DFT results

Crystal & Symmetry & Case & Theory & Remark & Result & observed \\
\hline
V2FeBe3 & P63/mmc & - & r²SCAN & - & net moment 0.0 μB/atom & - \\
ordered KMgSb0.75P0.25 & I4mm, #107 & - & PBEsol & - & energy of formation -0.6 eV/atom & - \\
Li2NiH4 & I4/mmm, #139 & - & r²SCAN & - & volume 7 Å³/atom & - \\
scheelite strontium tungstate & I4_1/a, #88 & - & PET-OMAD-S (machine-learned potential) & - & elastic constant C44 30.10 GPa; Poisson's ratio (Hill average) 0.310; longitudinal speed of sound in a polycrystal 4.138 km/s; transverse speed of sound in a polycrystal 2.172 km/s; elastic Debye temperature 297.1 K & - \\
TaGa3 & I4/mmm & +2.4% biaxial strain in the (001) plane & r²SCAN & - & resistivity times mean free path, ρλ (in the basal plane) 44.81 10⁻¹⁶ Ω m²; resistivity times mean free path, ρλ (along c) 40.50 10⁻¹⁶ Ω m²; energy relative to the unstrained cell 17.65 meV/atom; mean in-plane stress, positive in tension 7.124 GPa & - \\
Zr2TiSnS5Se3 & - & nanosheet & r²SCAN & doubtful: it includes the strain energy of another functional's geometry & energy of formation -1.3 eV/atom & - \\
ordered Sc0.25In0.75N & P3m1, #156 & - & GW (G0W0@PBE) & - & calculated smallest direct gap 1.064 eV & - \\
GaAs, doped with 10^19.18 cm⁻³ Zn, grown at 750 °C with anion share 0.5 and 10^−1 bar of hydrogen, annealed at 450 °C & - & - & VASP (PBEsol) & - & log10 of the holes per cm³ 19.18; log10 of the compensating charge per cm³ 13.33; supersaturation -0.652 eV & - \\
zinc-blende AlAs & F-43m & +0.8% uniaxial strain along [001] & revPBE & - & volume 24 Å³/atom & unstrained AlAs (F-43m): volume = 22.67 Å³/atom (diffraction) \\
GaSn2Cl5 & I4/mcm, #140 & - & HSE06 & - & calculated least direct gap 3.75 eV & - \\
La2Co4Ge3Sb & Amm2, #38 & - & r²SCAN & - & largest atomic moment 1.05 μB; magnetisation 0.25 T; size of the spin polarisation at Fermi level 16 %; lead of parallel spins over the best other order 4.6 meV per magnetic atom & - \\
HAlO2 & Pmn2_1, #31 & - & PBEsol & - & shear modulus (Hill average) 151.3 GPa; Young's modulus (Hill average) 354.1 GPa; Poisson's ratio (Hill average) 0.170; longitudinal speed of sound in a polycrystal 10.34 km/s; transverse speed of sound in a polycrystal 6.518 km/s & shear modulus = 145.2 GPa (single crystal, Brillouin scattering), longitudinal speed of sound = 10.04 km/s (single crystal, 295 K, Brillouin scattering), transverse speed of sound = 6.41 km/s (single crystal, 295 K, Brillouin scattering) \\
CaC2-type barium peroxide & - & - & r²SCAN & - & density 5.65 g/cm³; cohesive energy 4.66 eV/atom & density = 5.43 g/cm³ (tetragonal) \\
α-scandium & - & uniaxial strain ∥ [0001]: -4.5% & PBE & - & calculated band gap 0.0 eV & unstrained Sc (P63/mmc): band gap = 0 eV (a metal, no gap) \\
BaSr2Sn3O9 & P4/mmm, #123 & biaxial ε∥ = +1.5%, (001) plane & PBEsol & - & energy relative to the unstrained cell 5.748 meV/atom; mean in-plane stress, positive in tension 4.647 GPa & - \\
TaNiIr2 & Ama2, #40 & - & r²SCAN & - & density 18.45 g/cm³; energy above competing phases 31 meV/atom; cohesive energy 7.30 eV/atom; states at Fermi level 0.64 per eV per atom & - \\
ordered Ga0.5Al0.5Sb & R3m, #160 & - & PET-OMAD-S (machine-learned potential) & - & bulk modulus 48 GPa & - \\
Pd3H4 & R-3m, #166 & - & r2SCAN+rVV10, from the Fermi surface & - & mean plasma frequency 6.64 eV & - \\
GaSbO4 (gallium antimonate) & Cmmm, #65 & - & HSE06 & - & calculated band gap 3.2 eV & - \\
CsTlPo2 & I4/mcm, #140 & - & HSE06 with spin-orbit coupling & - & calculated band gap 0.0 eV & - \\
Sr2Ag2C12Se3 & P1 & - & r2SCAN+rVV10 & - & shear modulus 54 GPa; Young's modulus 135 GPa & - \\
CaMgTl2 & Fm-3m & - & r²SCAN & - & width of the hyperbolic range of photon energy 0.00 eV; chroma C* 29; lightness L* 93; redness a* -6; yellowness b* 29; least plasma energy over polarisations 5.40 eV & - \\
AgInTe2 (silver indium telluride) & I-42d, #122 & - & PET-OMAD-S (machine-learned potential) & - & volume 33 Å³/atom & volume = 33.02 Å³/atom (diffraction) \\
CeTh2O6 & I4/mmm, #139 & - & r²SCAN & - & energy of formation -4.0 eV/atom & - \\
RhVO4 (rhodium vanadate) & I4_1md, #109 & - & DD-RSH-CAM with spin-orbit coupling & - & calculated band gap 1.4 eV & - \\
scheelite-type barium molybdate & I4_1/a, #88 & - & HSE06 & - & calculated band gap 5.6 eV & band gap = 4.43 eV (Urbach fit of absorption edge) \\
MnPd3Be & Pm-3m, #221 & - & r²SCAN & - & calculated band gap 0.0 eV & - \\
Ti4CN2 & I4/mmm, #139 & - & PBEsol & - & calculated band gap 0.0 eV & - \\
Mg3ZnO4 & P4/mmm & -2.4% biaxial strain in the (001) plane & PBEsol & - & transverse speed of sound in a polycrystal 5.096 km/s; elastic Debye temperature 803.2 K & - \\
BaMg2P2 & P-3m1, #164 & - & GW (G0W0@PBEsol) & - & calculated band gap 1.8 eV & - \\
LiInSe & Aem2 & - & r²SCAN & - & density 4.58 g/cm³; energy above competing phases 140 meV/atom; cohesive energy 2.97 eV/atom & - \\
Hg3WF6 & P-31m, #162 & - & r²SCAN & - & width of the clear window above the lowest plasmon 1.52 eV; width of the hyperbolic range of photon energy 0.42 eV; chroma C* 7; lightness L* 72; redness a* 0.00; yellowness b* 7 & - \\